Computed values

orthorhombic BeLiN₂H₅F₄ in Pna2₁, No. 33 was studied in HSE06, where its calculated band gap equals 7.53 eV.
Within WC, RhPdCu6 in P4/mmm (on the lattice of RhNiCu6) is found to have a calculated band gap of 0.00 eV.
KMoO(PO4)Cl in P4/nmm was studied in r²SCAN+U, where its calculated band gap equals 2.34 eV.
triclinic CaCo₂P₂O₈ in P1̄, No. 2 was studied in r²SCAN+U, where its calculated band gap equals 3.68 eV.
Within HSE06, triclinic Ca(VO)₂(PO₄)₂·4H₂O in P1, No. 1 is found to have a calculated band gap of 3.76 eV.
tetragonal SnPb₃Se₂Te₂ in P4/mmm, No. 123 (+0.75% uniaxial strain along [110]) was studied in BLYP, where its calculated band gap equals 0.24 eV.
monoclinic PuScLi₂Se₄ in P2/m, No. 10 was studied in HSE06, where its calculated band gap equals 1.39 eV.
Within MGGAC, orthorhombic Mg₂Cd₂STeSe₂ in Amm2, No. 38 is found to have a calculated band gap of 2.30 eV.
Within r²SCAN, cubic antiperovskite SnSr₃O (+1.6% uniaxial strain along [001], other dimensions held) is found to have a calculated band gap of 0.00 eV.
Within PBEsol, Mg4Zn4S7Se in P3m1 (+3% biaxial strain in the (10-10) plane) is found to have a calculated band gap of 1.51 eV.
Within GW (G0W0@HSE06), tetragonal RuBa₃O₇ in P4/mbm, No. 127 (start: HSE06) is found to have a calculated band gap of 0.41 eV.
Within HSE06, rhombohedral AlSiP in R3m, No. 160 is found to have a calculated band gap of 1.77 eV.
Within HSE06, orthorhombic KMgPO₄·H₂O in Pmn2₁, No. 31 is found to have a calculated band gap of 6.96 eV.
Within AM05, a trigonal Au₂Sr₂Ba₅(112̄0) slab in P3̄m1, No. 164 (8.9 Å film) is found to have a calculated band gap of 0.00 eV.
trigonal AlInAs₂ in P3m1, No. 156 (-3% biaxial strain in the (11-20) plane, other dimensions held) was studied in GW (G0W0@r²SCAN), where its calculated band gap equals 1.69 eV.
Within PBEsol+DMFT, TiIrPt2 in P4/mmm is found to have a calculated band gap of 0.00 eV.
Within HSE06, triclinic C₅H₅NIBr in P1̄, No. 2 is found to have a calculated band gap of 2.87 eV.
monoclinic NbAlO₄ in C2/m, No. 12 was studied in evGW0@PBEsol, where its calculated band gap equals 6.21 eV.
tetragonal GaZn₂Zr in P4/mmm, No. 123 was studied in r²SCAN, where its calculated band gap equals 0.00 eV.
Within HSE06, monoclinic PdTeO₃ in C2/m, No. 12 is found to have a calculated band gap of 1.76 eV.
Within r²SCAN+rVV10, Cu2HgSn2O4 in P21/c is found to have a calculated band gap of 0.00 eV.
Within HSE06, triclinic CeCaLi₂Cl₈ in P1̄, No. 2 is found to have a calculated band gap of 2.75 eV.
rhombohedral Y₃PbO₆ in R3̄, No. 148 was studied in r²SCAN, where its calculated band gap equals 2.01 eV.
Within HSE06, γ-Si₃N₄ in Fd3̄m, No. 227 is found to have a calculated band gap of 4.76 eV. In the lab, it shows a band gap of 4.8 eV (cubic spinel, powder, soft X-ray absorption and emission spectroscopy).